formula & space group & case & method & remark & result & observed \\
\hline
In2S3 & C2/m & - & DFT (r2SCAN) & without LO-TO splitting & top optical phonon 311 cm-1 & In2S3 (beta, I41/amd): highest zone-centre phonon = 368 cm⁻¹ (300 K, Raman) \\
MgCr2V2S8 & Imm2 & - & DFT (r2SCAN) & - & effective density of valence states at 300 K 1.1e+20 per cm³; distance to the next valence band of its spin 0.39 eV; distance to the valence top of the other spin 0.44 eV & - \\
CoMnCrO$_{4}$ & #91 & - & r2SCAN+U & - & mean electron mass 1.80 m_e & - \\
Ba$_{3}$Sc$_{2}$F$_{12}$ & #127 & evaluated at temperature T = 300 K & DFT (r2SCAN) & - & lattice thermal conductivity (a) 1.8 W/(m K); lattice thermal conductivity (b) 1.8 W/(m K); lattice thermal conductivity (c) 2.0 W/(m K) & - \\
Sb2O(SO4)2 & P41212 & - & DFT (r2SCAN) & - & powder d 0.00 pm/V; largest d with pump and harmonic polarised alike 0.00 pm/V & - \\
TiPd2Pt5 & Pbam & - & DFT (r2SCAN) & - & states at the Fermi level 0.82 per eV per atom & - \\
Cu$_{3}$TeS$_{3}$Br & #160 & - & r2SCAN shifted to the HSE06 gap & - & refractive index at long wavelengths 2.86; electronic permittivity 8.18; refractive index at 589 nm 3.45; birefringence at long wavelengths 0.199; birefringence at 589 nm 0.469; onset of direct absorption at 1 per μm 2.00 eV & - \\
C$_{6}$H$_{3}$ONCl$_{4}$ & #2 & - & r2SCAN+rVV10 & - & field gradient Vzz (O) -16.1 ×10²¹ V/m²; field gradient's asymmetry (O) 0.01; quadrupole coupling size (O) 9.99 MHz; highest NQR line (O) 3.00 MHz; field gradient Vzz (N) -4.11 ×10²¹ V/m²; field gradient's asymmetry (N) 0.55 & - \\
NbRu$_{2}$Al & #225 & +0.8% strain applied along the [001] axis & PBEsol+DMFT & - & largest lasting moment of a d shell in the paramagnet 0.056 μB; largest instantaneous moment of a d shell 1.649 μB & - \\
Rb$_{2}$Ni$_{3}$Se$_{4}$ & #70 & - & DFT (r2SCAN) & - & shear modulus 11.1 GPa; Young's modulus 28.9 GPa; Poisson ratio 0.30; density 4.90 g/cm³; hydrostatic bulk modulus 20.1 GPa; universal anisotropy index 1.8 & - \\
Sr$_{0.35}$Ca$_{0.65}$MoO$_{4}$ & #88 & randomly mixed alloy & hybrid DFT (HSE06) & - & gaps to the conduction edge at other points (near k = (0.35, 0.54, 0)) 5.29 eV & - \\
ordered AlSb$_{0.75}$As$_{0.25}$ & #166 & - & hybrid DFT (HSE06) & - & lowest optical phonon at the zone centre (negative if imaginary) 45.94 cm⁻¹ & - \\
La$_{3}$CuAl$_{4}$ & #59 & - & DFT (r2SCAN) & - & volume 25 Å³/atom & - \\
CuSc3P2Te2 & P-4m2 & - & DFT (PBEsol) & - & lowest optical phonon at the zone centre (negative if imaginary) 31.95 cm⁻¹ & - \\
Ba$_{3}$Sr$_{4}$O$_{7}$ & #71 & - & GW (G0W0@r2SCAN) & - & calculated band gap 4.5 eV & - \\
MgTi$_{4}$N$_{5}$ & #71 & - & r2SCAN+DMFT at 600 K & - & magnetic ions' share of the states at the poorer edge of the gap by DMFT, taken as 0 if there is no gap or a wide band sets it 0.00 % & - \\
thallium metavanadate & #15 & - & DFT (r2SCAN) & - & energy of formation -2.1 eV/atom & - \\
NaPdTeO$_{6}$ & #163 & - & DFT (r2SCAN) & - & sizes of spin moments (with spin-orbit coupling, Pd) 0.22 μB; net spin moment (with spin-orbit coupling) 0.99 μB per formula unit & - \\
La2SiO5 & P21/c & - & r2SCAN+U, at the ground state's structure & - & estimated depth of Ce³⁺'s 5d level below the conduction band 0.50 eV & - \\
Zn2KBO3Cl2 & R32 & +0.75% (0001) biaxial strain & PBE0 & - & volume 21 Å³/atom & - \\
Gd11Y5O24 & C2 & - & DFT (r2SCAN) & - & nearest neighbours (Y–O) 2.26 Å; nearest neighbours (Gd–O) 2.29 Å & - \\
NbLi4RbO5 & P-1 & - & DFT (r2SCAN) & - & quadrupole coupling size (Nb) 108 MHz; highest NQR line (Nb) 17.9 MHz & - \\
SnNbO$_{4}$ & #8 & - & DFT (r2SCAN) & - & net moment 0.0 μB/atom & - \\
tungsten trioxide & #19 & hole-type charge carriers & HSE06 + spin-orbit coupling & - & highest power factor over relaxation time (300 K) 16 ×10¹⁰ W/(m K² s); highest power factor over relaxation time (600 K) 43 ×10¹⁰ W/(m K² s); highest power factor over relaxation time (900 K) 62 ×10¹⁰ W/(m K² s) & - \\